trigonal Hg6SeTe5 (P3m1, #156), same cell size and shape as Cd6SeTe5 by r2SCAN0 → calculated band gap 0.57 eV
monoclinic BaGa2TeO6 (C2/c, #15) by r2SCAN → energy above hull 74 meV/atom, cohesive energy 4.72 eV/atom, density 5.32 g/cm³, formation energy with spin-orbit coupling -2.014 eV/atom
orthorhombic RuCu3Al8 (C222, #21), biaxially strained by +1.2% in the (010) plane by PBEsol → density of states within about 0.4 eV of the Fermi level 0.412 states/eV per atom, mean in-plane stress, positive in tension 1.855 GPa
CaCrP2O7 (P21/c) by HSE06 → sizes of the largest moments within atomic spheres (Cr) 3.19 μB
beta-Sn (I41/amd, #141), ISPIN = 1 by r2SCAN+rVV10 → volume 27.1 Å³ per atom [observed: Sn (I41/amd): volume 27.06 Å³/atom (298 K, diffraction)]
Ba2LaCu2NbO8 (I4/mcm) by r2SCAN+U → largest spin moment within a sphere 0.59 μB, mean spin splitting in the top 1 eV of filled states 0.001 eV, mean spin splitting in the bottom 1 eV of empty states 0.00 eV, best other order less best altermagnet 0.0 meV per magnetic atom
tetragonal RuRhAu2 (I-4m2, #119) by r2SCAN → formation energy 0.33 eV per atom
cubic V2Cu3Ga8 (I-43d, #220) by r2SCAN → formation energy -0.22 eV per atom
wurtzite AlN (P63mc), Sn on Al's site by HSE06 → transition level above valence band (+1/-1) 4.52 eV, transition level below conduction band (+1/-1) 1.08 eV
monoclinic K2CuVSe2S2 (C2, #5) by HSE06 → calculated band gap 1.89 eV
triclinic Al17O21N3 (P1, #1), point defect v_O, 1a site (0.84, 0.58, 0.82), most favorable growth conditions for the defect by r2SCAN with HSE06 band edges (remark: further charges may be stable) → formation energy with Fermi level at valence band top (charge +2) -3.43 eV, formation energy with Fermi level at valence band top (charge +1) -1.23 eV, formation energy with Fermi level at valence band top (charge 0) 1.58 eV
rhombohedral Rb3Ce3GeS8 (R-3m, #166) by r2SCAN+rVV10 → nearest neighbours (Ge–S) 2.74 Å, nearest neighbours (Ce–S) 2.75 Å, nearest neighbours (Rb–S) 3.30 Å
LaGa (Pm-3m) by r2SCAN+SOC → volume 26.8 Å³ per atom
monoclinic NaW2O2F9 (P2/c, #13) by r2SCAN+rVV10 → field gradient Vzz (Na) 0.49 ×10²¹ V/m², field gradient's asymmetry (Na) 0.51, quadrupole coupling size (Na) 1.24 MHz, highest NQR line (Na) 0.645 MHz, field gradient Vzz (W) 2.41 ×10²¹ V/m², field gradient's asymmetry (W) 0.79
tetragonal Cs2ZnCl4 (I4/mmm, #139) by r2SCAN → formation energy -1.91 eV per atom [observed: Cs2ZnCl4 (Pnma): formation enthalpy -1340.5 kJ/mol, or -1.9847 eV/atom (298.2 K, solution calorimetry)]
orthorhombic Ni5Al (Cmmm, #65), -1.5% [001] uniaxial strain by EAM (force field) (remark: without LO-TO splitting) → highest zone-center phonon frequency 361 cm⁻¹
monoclinic MnP2S6 (C2/c, #15) by r2SCAN → Curie Weiss temperature -67 K
Sc2CoGe3 (Cm) by r2SCAN → absorption of a small sphere in water (400 to 700 nm) 14 μm²/μm³, absorption of a small sphere in water (700 to 1350 nm) 4.4 μm²/μm³
α-quartz-type GaAsO4 (P3121), Mo on As's site by DD-RSH-CAM → transition level above valence band (+1/0) 5.60 eV, transition level below conduction band (+1/0) 2.35 eV, transition level above valence band (0/-1) 7.40 eV, transition level below conduction band (0/-1) 0.55 eV
monoclinic YMg11Rh (C2/m, #12) by r2SCAN → formation energy -0.12 eV per atom
triclinic C18H16CoN6O2S2 (P-1, #2) by r2SCAN+rVV10 → energy above hull 227 meV/atom, cohesive energy 5.02 eV/atom, density 1.70 g/cm³
orthorhombic Ti2NbAl by r2SCAN → unscreened plasma energy of free electrons 2.85 eV, least unscreened plasma energy over polarisations 2.53 eV, lowest plasmon 17.43 eV, sunlight absorbed by an opaque piece 41 %, daylight through a 10 nm film 19 %, width of hyperbolic range 0.00 eV
orthorhombic BaSrTa2O7 (Immm, #71) by r2SCAN → bulk over shear modulus 1.73, longitudinal sound speed 5.64 km/s, transverse sound speed 3.22 km/s, mean sound speed 3.58 km/s, Debye temperature 438 K, minimum lattice thermal conductivity 1.1 W/(m K)
rhombohedral TlTmS2 (R-3m, #166) by r2SCAN + spin-orbit coupling → undoped conductivity over relaxation time (900 K) 0.00097 ×10¹⁸ per Ω m s